DFT results

Calculations on RbLi2Au2Sb2 [R-3m] with r²SCAN+rVV10 yield a Re(ε) at 633 nm of -0.11 and an imaginary part of the dielectric function at 633 nm of 8.6.
With DFT-HSE06, we obtain for the (10-10) surface of Sc3Ru3BP2 [P-62m] (16.9 Å film) a work function φ of 3.5 eV.
With r²SCAN+rVV10, we obtain for InAsS3 [Cmc21, orthorhombic] an average volume per atom of 22 Å³ per atom.
Calculations on non-crystalline Se53S35Ga12 with r²SCAN+rVV10 (remark: a learned potential made the glass; its conductivities tend to be high) yield a Cahill-Pohl minimum thermal conductivity at 300 K of 0.30 W m⁻¹ K⁻¹, a high-T Cahill-Watson-Pohl minimum thermal conductivity of 0.31 W m⁻¹ K⁻¹, a longitudinal sound velocity vl of 2.43 km/s and a shear sound velocity of 1.30 km/s.
With DFT-r2SCAN, we obtain for LuGa [Cmcm] a mean local plus induced spin moment per Lu atom of 0.20 Bohr magnetons.
Calculations on ZrTaAs [I4/mmm, tetragonal] with DFT-r2SCAN yield a Drude plasma energy ħΩ_p of 4.29 eV, a Fermi velocity vF (rms) of 5.39 ×10⁵ m/s, a resistivity–mean free path product (ρλ) of 15.0 ×10⁻¹⁶ Ω m², an ωp,min of 3.43 eV, a highest plasma frequency ωp in any direction of 4.66 eV and a resistivity × MFP along the best axis of 13.2 ×10⁻¹⁶ Ω m².
With DFT-HSE06, we obtain for HgO [P63mc, hexagonal] (remark: doubtful: it relaxed to a cell whose proportions differ from the given one's by over 8%) a theoretical E_gap of 0.0 eV. Experimentally, HgO (Pnma) has a band gap of 1.9 eV (powder).
Calculations on YAg2F6 [Immm, orthorhombic] with DFT-r2SCAN yield a σ_abs/V for a small spherical nanoparticle in water at λ = 400–700 nm of 2.3 μm²/μm³ and a σ_abs/V for a small spherical nanoparticle in water at λ = 700–1350 nm of 3.9 μm²/μm³.
With r²SCAN+rVV10 shifted to the HSE06 gap, we obtain for CsBaPS4 [Pnma, orthorhombic] a refractive index along the a axis at 589 nm of 2.12, a refractive index at 589 nm for light polarized along b of 2.15 and a nc(589 nm) of 2.14.
With DFT-PBEsol, we obtain for Mg substituting for Ti in cubic SrTiO3 [Pm-3m] (1 in 7) (remark: doubtful) a ΔE_sub of 5.8 eV.
Calculations on Cu2FeSiSe4 [I-42m] with r²SCAN shifted to the HSE06 gap yield a zero-frequency electronic refractive index of 2.74, an ε∞ of 7.50, a refractive index at a wavelength of 589 nm of 3.11, a birefringence in the long-wavelength limit of 0.068, a birefringence at 589 nm of 0.095 and an E_onset (direct absorption, α = 1/μm) of 2.36 eV.
With DFT-PBEsol, we obtain for Ti2CuAl [Amm2] a ΔHf of -0.2 eV/atom.